We ran r2SCAN+U+rVV10 on cesium potassium copper chloride (Cs2KCu2Cl6) (space group C2/m, monoclinic) and found that its field gradient Vzz (Cs) is 1.64 ×10²¹ V/m², its field gradient's asymmetry (Cs) is 0.60, its quadrupole coupling size (Cs) is 0.136 MHz, its highest NQR line (Cs) is 0.028 MHz, its field gradient Vzz (K) is -1.70 ×10²¹ V/m² and its field gradient's asymmetry (K) is 0.25.
We ran r²SCAN on CaCo5Zn7 (space group Imm2) and found that its states at the Fermi level per eV per atom of its element (Ca 3d) is 0.31, its states at the Fermi level per eV per atom of its element (Co 3d) is 0.27 and its states at the Fermi level per eV per atom of its element (Zn 3d) is 0.006.
We ran r2SCAN+U on NiSe2O5 (space group Pbcn, orthorhombic) and found that its field gradient Vzz (Ni) is -1.51 ×10²¹ V/m², its field gradient's asymmetry (Ni) is 0.19, its quadrupole coupling size (Ni) is 5.91 MHz, its highest NQR line (Ni) is 2.97 MHz, its field gradient Vzz (Se) is -36.7 ×10²¹ V/m² and its field gradient's asymmetry (Se) is 0.49.
When VWFe intermetallic (space group P4/nmm, tetragonal) is calculated with r2SCAN + SOC, the orbital moments (spins along c, V) is -0.039 μB and the orbital moments (spins along a, V) is -0.046 μB.
We ran r2SCAN+rVV10 on calcium lanthanum magnesium nitride (Ca2LaMgN) (space group P4/mmm, tetragonal) and found that its formation energy is -0.61 eV/atom.
When a (110)-oriented surface of niobium manganese zinc silicide (Nb3Mn3ZnSi2) (space group Pnma, orthorhombic) is calculated with r²SCAN, the work function is 3.98 eV.
We ran r²SCAN on Tb2O(SeO3)2 (space group P42/ncm) and found that its volume is 13.3 Å³/atom. Experimentally, it has a volume of 13.43 Å³/atom (diffraction).
When barium strontium aluminum germanide (Ba2SrAlGe2) (space group Ibam, orthorhombic) is calculated with r²SCAN, the field gradient Vzz (Ba) is -11.6 ×10²¹ V/m², the field gradient's asymmetry (Ba) is 0.05, the quadrupole coupling size (Ba) is 66.1 MHz, the highest NQR line (Ba) is 33.1 MHz, the field gradient Vzz (Sr) is -5.30 ×10²¹ V/m² and the field gradient's asymmetry (Sr) is 0.47.
When sodium bismuth sulfide (NaBiS2) (space group Cm, monoclinic) is calculated with r2SCANh (remark: doubtful: it includes the strain energy of another functional's geometry), the energy relative to the R3m order with 40% unlike pairs is 72.93 meV/atom.
When K2Mn(SO4)2·2H2O (space group P-1, triclinic) is calculated with r2SCAN+U and HSE06, the highest polar longitudinal frequency is 3626 cm-1.
We ran HSE06 on Ba2CdZnO2Te2 (space group P3m1, trigonal) and found that its calculated least direct gap is 2.68 eV, its calculated band gap with spin-orbit coupling is 2.39 eV and its calculated least direct gap with spin-orbit coupling is 2.39 eV.
When hafnium tantalum telluride (HfTa2Te6) (space group C2/m, monoclinic) is calculated with r2SCAN+rVV10, the elastic constant (C46) is 12.7 GPa.
We ran r²SCAN on yttrium aluminum nitride (Y3AlN) (space group Cmcm, orthorhombic) and found that its field gradient Vzz (Al) is 3.08 ×10²¹ V/m², its field gradient's asymmetry (Al) is 0.25, its quadrupole coupling size (Al) is 10.9 MHz, its highest NQR line (Al) is 3.23 MHz, its field gradient Vzz (N) is -0.21 ×10²¹ V/m² and its field gradient's asymmetry (N) is 0.18.
We ran PBEsol on ScZnPO (space group P4/nmm, tetragonal) and found that its formation energy is -1.74 eV/atom.
When holes in LuGaO3 (space group P63/mmc) is calculated with HSE06 + SOC, the Seebeck coefficient at 900 K (doping 1e+18 per cm³) is 773 μV/K, the Seebeck coefficient at 900 K (doping 1e+19 per cm³) is 575 μV/K, the Seebeck coefficient at 900 K (doping 1e+20 per cm³) is 380 μV/K and the Seebeck coefficient at 900 K (doping 1e+21 per cm³) is 206 μV/K.
We ran HSE06 on rubidium copper chloride (RbCuCl3) (space group Pbcn, orthorhombic) and found that its calculated least direct gap is 2.76 eV.
We ran r2SCAN + SOC on holes in BeO (space group F-43m) and found that its Seebeck coefficient at 300 K (doping 1e+18 per cm³) is 698 μV/K, its Seebeck coefficient at 300 K (doping 1e+19 per cm³) is 500 μV/K, its Seebeck coefficient at 300 K (doping 1e+20 per cm³) is 305 μV/K and its Seebeck coefficient at 300 K (doping 1e+21 per cm³) is 129 μV/K.
We ran HSE06 on NiFePa2O8 (space group I-4) and found that its calculated least direct gap is 2.55 eV and its calculated band gap with spin-orbit coupling is 2.42 eV.
We ran r²SCAN on LaRh2GeSi (space group I4mm, tetragonal) and found that its states at the Fermi level per eV per atom of its element (La 5d) is 0.72, its states at the Fermi level per eV per atom of its element (La 4f) is 0.080, its states at the Fermi level per eV per atom of its element (Rh 4d) is 0.45, its states at the Fermi level per eV per atom of its element (Ge 4s) is 0.023, its states at the Fermi level per eV per atom of its element (Ge 4p) is 0.32 and its states at the Fermi level per eV per atom of its element (Si 3p) is 0.22.
When the (232) surface of In5SnSb3Te (space group P1) is calculated with r2SCAN+rVV10, the surface energy is 0.54 J/m2.
When Sr2MgBi2 intermetallic (space group Cmc2_1, orthorhombic) is calculated with r2SCAN and r2SCAN+rVV10 (remark: signs depend on the cell's orientation), the ions' part of the Pockels coefficient (r23) is 1.15 pm/V, the ions' part of the Pockels coefficient (r42) is 0.29 pm/V, the ions' part of the Pockels coefficient (r33) is -0.39 pm/V, the ions' part of the Pockels coefficient (r13) is 0.87 pm/V and the ions' part of the Pockels coefficient (r51) is 0.02 pm/V.
When Ti5Ta4Pt intermetallic (space group P4/mmm, tetragonal) is calculated with HSE06, the density of states within about 0.2 eV of the Fermi level is 1.067 states/eV per atom.
We ran r²SCAN on Na3Sr7Pt2 intermetallic (space group Cmmm, orthorhombic) and found that its formation energy is -0.38 eV/atom.
We ran r²SCAN on In3Al2P4Sb (space group Imm2, orthorhombic) (-0.8% uniaxial strain parallel to [100]) (remark: without LO-TO splitting) and found that its highest zone-center phonon frequency is 414 cm-1.
When Ta2VS2Se4 (space group P3m1) is calculated with rev-vdW-DF2, the volume is 21.0 Å³/atom.
When CrVS3 (space group P21/m) is calculated with r2SCAN and PBEsol+U, the strongest infrared line is 326 cm-1, the strongest infrared line's intensity is 239 km/mol, the total infrared intensity is 1075 km/mol and the highest polar longitudinal frequency is 421 cm-1.
We ran r2SCAN shifted to the HSE06 gap on radium gallium oxide (RaGa2O4) (space group P6_322, hexagonal) and found that its onset of direct absorption at 1 per μm is 4.65 eV, its calculated onset above band gap is 0.07 eV, its onset of direct absorption at 10 per μm is 5.38 eV, its direct absorption at 589 nm is 0.00 per μm and its efficiency of an ideal solar cell 0.5 μm thick by direct absorption is 0.0 %.
We ran HSE06 on zinc platinum oxide (ZnPt2O5) (space group C2/m, monoclinic) and found that its calculated band gap is 2.52 eV.
We ran r2SCAN+rVV10 on LiAg3Br4 (space group I-42m) and found that its field gradient Vzz (Li) is 0.00 ×10²¹ V/m², its field gradient Vzz (Br) is -5.60 ×10²¹ V/m², its field gradient's asymmetry (Br) is 0.00, its quadrupole coupling size (Br) is 41.8 MHz and its highest NQR line (Br) is 20.9 MHz.
When actinium niobium oxide (AcNb4O6) (space group P4/mmm, tetragonal) is calculated with r²SCAN, the shear modulus is 121 GPa and the Young's modulus is 307 GPa.
When TiCoRhGa intermetallic (space group F-43m, cubic) is calculated with r²SCAN, the electrons per atom (filled shells, Ti 3d) is 2.8, the band centre from the Fermi level (filled shells, Ti 3d) is -2.60 eV, the electrons per atom (filled shells, Co 3d) is 7.8, the band centre from the Fermi level (filled shells, Co 3d) is -2.32 eV, the electrons per atom (filled shells, Rh 4d) is 8.3 and the band centre from the Fermi level (filled shells, Rh 4d) is -3.36 eV.
When ZrRu6Ga5 intermetallic (space group Cmmm, orthorhombic) is calculated with r²SCAN, the mean Bader charge (Zr) is 1.62 e, the mean Bader charge (Ru) is -0.64 e and the mean Bader charge (Ga) is 0.45 e.